Simulation summary

AgTl3As2Se2 in P-4m2 was studied in DFT-PBEsol (remark: doubtful: two programs disagree under PBEsol), where its lattice thermal conductivity at room temperature, averaged over x, y and z equals 2.506 W m⁻¹ K⁻¹, its κL perpendicular to c at room temperature equals 2.764 W m⁻¹ K⁻¹, its lattice thermal conductivity κL along c at room temperature equals 1.988 W m⁻¹ K⁻¹ and its Tr(κL)/3 at room temperature with zero isotopic mass variance equals 2.512 W m⁻¹ K⁻¹.
Pb3Sn2GeTe6 in P-3m1 was studied in r²SCAN+rVV10, where its net spin moment equals 0.00 Bohr magnetons per atom.
F-43m BeTe(110) on P-4m2 AlInAs2(100) [zincblende (110)], fit 3 was studied in r²SCAN+rVV10 with HSE06 band edges (remark: this method missed its lab check), where its VBO (BeTe relative to AlInAs2) equals -0.34 eV and its CBO (BeTe relative to AlInAs2) equals 0.64 eV.
Within DFT-r2SCAN, a RuCuAl3(110) slab in I4mm (4.4 Å film) is found to have a workfunction of 4.60 eV.
Within DD-RSH-CAM with spin-orbit coupling, Sr3MgSi2O8 in C2/c is found to have a calculated Eg of 8.61 eV. In experiments on Sr3MgSi2O8 (monoclinic P21/a, P21/c), the band gap is 5.96 eV (powder, diffuse reflectance spectroscopy).
Within r²SCAN+U, Sr2CoSbO6 in P2_1/c is found to have a number of 2p electrons per oxygen atom in filled states of 5.2 and a centroid of the occupied O 2p PDOS (E_VBM = 0) of -2.13 eV.
La5O2NS4 in C2/m was studied in DFT-r2SCAN, where its root-mean-square displacement of La along one axis at 0 K equals 0.034 Å, its root-mean-square displacement of O along one axis at 0 K equals 0.059 Å, its root-mean-square displacement of N along one axis at 0 K equals 0.060 Å and its root-mean-square displacement of S along one axis at 0 K equals 0.053 Å.
Within r²SCAN+SOC, electron transport in SrSb2F12 in P-1 is found to have a Seebeck coefficient (1e+18 cm⁻³ doping, 600 K) of -550 μV/K, a Seebeck coefficient (1e+19 cm⁻³ doping, 600 K) of -353 μV/K, a Seebeck coefficient (1e+20 cm⁻³ doping, 600 K) of -169 μV/K and a Seebeck coefficient (1e+21 cm⁻³ doping, 600 K) of -43 μV/K.
SnGe2Br6 in P-3m1 was studied in r²SCAN+rVV10, where its valence-band separation Ev1 − Ev2 equals 0.27 eV.
Sr2Pd3Ge5 in Ibam was studied in DFT-r2SCAN, where its CIELAB lightness L* equals 79, its a* equals 1, its b* equals 8 and its chroma C* equals 8.
Within r²SCAN+SOC, CuAlHfS4 in Imma (remark: The undoped crystal's own electrons and holes change the coefficient by 10 μV/K or more up to 10¹⁹ per cm³ at 600 K and up to 10²⁰ at 900 K, and the second set's often at heavier doping and lower temperature too. Those values, of which some even have their sign reversed, hang on the gap, and on giving electrons and holes the same relaxation time. r2SCAN usually makes a gap too narrow. HSE06 gives these bands a gap of 1.08 eV) is found to have a σc/τ (undoped, 300 K) of 0.00073 ×10¹⁸ per Ω m s, a σc/τ (undoped, 600 K) of 0.086 ×10¹⁸ per Ω m s and a σc/τ (undoped, 900 K) of 0.51 ×10¹⁸ per Ω m s.
Within r²SCAN+rVV10 and r²SCAN, Sr2ZnBiSb in Cmc2_1 is found to have a C11 of 83.5 GPa, a C12 of 29.3 GPa, a C13 of 26.3 GPa, a C22 of 62.6 GPa, a C23 of 24.8 GPa and a C33 of 35.3 GPa.
A neutral Y vacancy in YP5 in P21/m (Y-rich) was studied in DFT-r2SCAN, where its E_form equals 6.36 eV.
Within r²SCAN+U, Li2NiP4O12 in Cc is found to have an electric field gradient Vzz at Ni of 1.70 ×10²¹ V/m², an asymmetry parameter of the electric field gradient at Ni of 0.05, an abs(CQ) for Ni of 6.66 MHz and a highest zero-field quadrupole resonance frequency of the Ni nuclei of 3.33 MHz.
Within DFT-r2SCAN, the Be-vacancy pair (Be_Ga–V_As) in zinc-blende GaAs in F-43m is found to have a (2+/0) CTL above the VBM of 0.08 eV.
Within DFT-r2SCAN, Rh2MnSb in I4/mmm is found to have a net spin moment of 1.12 Bohr magnetons per atom.
Within DFT-r2SCAN, Sr4GaBi in C2/c is found to have an atomic volume of 40.3 Å^3/atom.
Within DFT-r2SCAN, Y4ZnInAl2 in R-3m is found to have an imaginary part of the interband dielectric function at 0.5 eV of 16, an imaginary part of the interband dielectric function at 0.75 eV of 7.1, an imaginary part of the interband dielectric function at 1 eV of 12, an imaginary part of the interband dielectric function at 1.25 eV of 30, an imaginary part of the interband dielectric function at 1.5 eV of 38 and an imaginary part of the interband dielectric function at 2 eV of 28.
a-SiAlOxNy (Si:Al = 69:31, O:N = 60:40) was studied in r²SCAN+rVV10 (remark: a learned potential made the glass; this method failed its lab check; its conductivities tend to be low), where its κAF at room temperature equals 1.22 W m⁻¹ K⁻¹ and its Dth at room temperature equals 0.583 mm²/s.
Ca3MgZn2N2As2 in Pm (on the lattice of Ca3CdZn2N2As2) was studied in DFT-PBEsol, where its calculated Eg^dir equals 0.552 eV.
Within DFT-HSE06, SnV4S8 in F-43m is found to have a calculated Eg of 1.20 eV.
Within DFT (LDA), Au2Sc2SeS3 in Cm is found to have a directionally averaged hole effective mass (harmonic mean) of 0.843 mₑ.
Ti3NbW2Al2 in I4mm was studied in SCAN, where its near-Fermi-level density of states (DOS, window half-width ≈ 0.4 eV) equals 0.577 states/eV per atom.
Ti12Nb6Ir in R-3 was studied in DFT-r2SCAN, where its net spin moment equals 0.00 Bohr magnetons per atom.